{"formula": "Ca2Mg5Si8H2O24 (C2/m, Z = 2, diffraction)", "source": "experimental", "unit cell volume [Å³]": 905.4}
{"formula": "FeSi (cubic, P213, 8 atoms per cell)", "source": "experimental", "unit cell volume [Å³]": 90.4}
{"formula": "BiI3 (rhombohedral layered, R-3, hexagonal axes, Z = 6, hexagonal setting, X-ray diffraction)", "source": "experimental", "unit cell volume [Å³]": 1016}
{"formula": "C12H8AgF6N6P (P-1, 34 atoms per cell, 110 K, diffraction)", "source": "experimental", "unit cell volume [Å³]": 382.7}
{"formula": "SrRuO3 (Pnma, Z = 4, powder X-ray diffraction)", "source": "experimental", "unit cell volume [Å³]": 242.1}
{"formula": "CoCu2GeS4 (I-42m, Z = 2, diffraction)", "source": "experimental", "unit cell volume [Å³]": 293.7}
{"formula": "K2PtCl6 (Fm-3m, Z = 4)", "source": "experimental", "unit cell volume [Å³]": 928.6}
{"formula": "C10H5Cl2NO2 (P-1, Z = 2, 173 K, diffraction)", "source": "experimental", "unit cell volume [Å³]": 473}
{"formula": "PuNi2 (Cu2Mg type, Fd-3m, Z = 8, in Pu-Ni-C alloys, little carbon solubility, X-ray powder diffraction)", "source": "experimental", "unit cell volume [Å³]": 364}
{"formula": "VO (Fm-3m, Z = 4)", "source": "experimental", "unit cell volume [Å³]": 67.92}
{"formula": "NaCuO (I4/mmm, Z = 8, diffraction)", "source": "experimental", "unit cell volume [Å³]": 366.4}
{"formula": "CoSiC4O4F3 (Cmce, 104 atoms per cell, diffraction)", "source": "experimental", "unit cell volume [Å³]": 1746}
{"formula": "Hg3SO6 (schuetteite, P3121, 30 atoms per cell)", "source": "experimental", "unit cell volume [Å³]": 428.9}
{"formula": "Tb4CoB13 (P4/mnc, 36 atoms per cell, diffraction)", "source": "experimental", "unit cell volume [Å³]": 394.4}
{"formula": "KNaNbOF5 (Pna21, Z = 4, 153 K, diffraction)", "source": "experimental", "unit cell volume [Å³]": 567.2}
{"formula": "Sb2NiO4 (Pb3O4 type, P42/mbc, Z = 4)", "source": "experimental", "unit cell volume [Å³]": 412.1}
{"formula": "TiSe (NiAs type (B8), P63/mmc, 4 atoms per cell)", "source": "experimental", "unit cell volume [Å³]": 68.27}
{"formula": "Zr3AlN (Cmcm, 20 atoms per cell, single crystal, single-crystal X-ray diffraction)", "source": "experimental", "unit cell volume [Å³]": 348}
{"formula": "K2SO4 (hexagonal, P63mc, 14 atoms per cell, high-temperature phase above 583 C)", "source": "experimental", "unit cell volume [Å³]": 243.4}
{"formula": "B2O (P-3m1, Z = 2, diffraction)", "source": "experimental", "unit cell volume [Å³]": 50.62}
{"formula": "SiO2 (α-quartz, P3121, Z = 3)", "source": "experimental", "unit cell volume [Å³]": 112.7}
{"formula": "MnP4 (P-1, 30 atoms per cell, diffraction)", "source": "experimental", "unit cell volume [Å³]": 438.1}
{"formula": "KTcO4 (I41/a, 24 atoms per cell)", "source": "experimental", "unit cell volume [Å³]": 407.8}
{"formula": "LiMn2O4 (Fd-3m, 56 atoms per cell, diffraction)", "source": "experimental", "unit cell volume [Å³]": 559.1}